Simulation summary

Formula  Space group  System  experimental value  Method  Remark  Result
Mn2CoAl  F-43m  -  -  N12  doubtful: the moment doesn't fit the electron count, so bands are partly filled on this k-mesh  maximum local spin moment 2.491 Bohr magnetons
PrBr3 (praseodymium(III) bromide)  Cmcm  -  -  r2SCAN+D3(BJ)  -  maximum local spin moment 1.874 Bohr magnetons
La2CrAlO6  P4/mmm  -  -  WC  not the ground state  maximum local spin moment 2.211 Bohr magnetons
Sc2NbVO7  Cm  -  -  DFT (LDA)  -  maximum local spin moment 1.218 Bohr magnetons
TiVCoAl  F-43m  (110) surface, 10.5 Å film  -  r2SCAN+rVV10  -  maximum local spin moment 2.353 Bohr magnetons
TiHfZn4  F-43m  -  -  r2SCAN-L  doubtful: differences from other cells or methods may come from unequal k-meshes, smearings or other settings  maximum local spin moment 1.164 Bohr magnetons
ZnV2O4  I41/amd  at 2 GPa  ZnV2O4 (I41/amd) at ambient pressure: ordered moment = 0.65 μB (for V, 1.8 K, neutron powder diffraction)  DFT-HSE06  -  maximum local spin moment 1.816 Bohr magnetons
NiAsO4  I41md  -  -  DFT (LDA)  -  maximum local spin moment 0.702 Bohr magnetons
Cs2FeBrF6  I4/mmm  spins alternating (110) planes  -  DFT-PBEsol  -  maximum local spin moment 4.046 Bohr magnetons; E − EFM (reference started ferromagnetic) -1.90 meV per Fe atom
MnS2 (manganese disulfide)  R-3m  -  MnS2 (pyrite, Pa-3): ordered moment = 5 μB (for Mn)  r2SCAN+rVV10  -  maximum local spin moment 3.107 Bohr magnetons
SrCrO2  P4/mmm  using the SrCuO2 cell parameters  -  DFT-HSE06  -  maximum local spin moment 3.470 Bohr magnetons
hexagonal InFeO3  P63/mmc  -  -  HSE12s  not the ground state  maximum local spin moment 4.224 Bohr magnetons
ZrMn2O6  P-31m  at p = 7.5 GPa  -  DFT-r2SCAN  not the ground state  maximum local spin moment 2.582 Bohr magnetons
KRb2MoSe4  I-42m  -  -  TM  -  maximum local spin moment 0.769 Bohr magnetons
Cu4P2O9  Pnma  on the lattice of Ni4P2O9  -  r2SCAN+rVV10  -  maximum local spin moment 0.734 Bohr magnetons
YbFe2Ge2  I4/mmm  spins alternating (001) planes  -  DFT-r2SCAN  -  maximum local spin moment 2.702 Bohr magnetons; E − EFM (reference started ferromagnetic) 6.64 meV per Fe atom